Computed values

Calculations on hexagonal K3YbSi2O7 [P6_3/mcm] with DFT-r2SCAN yield a magnetic moment per atom of 0.00 μB/atom.
Calculations on Ca2Ag2Al [Immm] with HISS yield a theoretical bandgap of 0.00 eV.
With DFT-r2SCAN, we obtain for tetragonal Na3Ba(O2)4 [I4/mmm] a magnetic moment per atom of 0.25 μB/atom.
As measured, HgCN2 (P21/c) has a volume of 15.25 Å³/atom (diffraction). Calculations on monoclinic mercuric cyanamide (HgCN2) [P2_1/c] with r2SCAN+rVV10 yield an atomic volume of 15.1 Å³ per atom.
With DFT-HSE06, we obtain for rhombohedral cesium molybdenum bromide (CsMoBr6) [R-3m] a magnetic moment per atom of 0.12 μB/atom.
Calculations on tetragonal strontium platinum gallium silicide (SrPtGa2Si) [I4mm] (keeping the SrPtAl2Si lattice) with HISS yield a theoretical bandgap of 0.00 eV.
With r2SCAN with HSE06 band edges, we obtain for a Si vacancy in HP2-silicon(IV) sulfide (on the 4e position, fractional coordinates 0.06, 0.14, 0.34) a no. of unpaired electrons for defect charge +2 of 0.00, a no. of unpaired electrons for defect charge +1 of 1, a no. of unpaired electrons for defect charge 0 of 0.00 and a no. of unpaired electrons for defect charge -2 of 0.00.
With LDA+U, we obtain for BNbO4 [I-4] a shear modulus (VRH average) of 35.44 GPa, a modulus of elasticity (Hill average) of 98.12 GPa, a second-order elastic constant C11 of 195.1 GPa, a second-order elastic constant C12 of 103.2 GPa and a second-order elastic constant C13 of 125.8 GPa.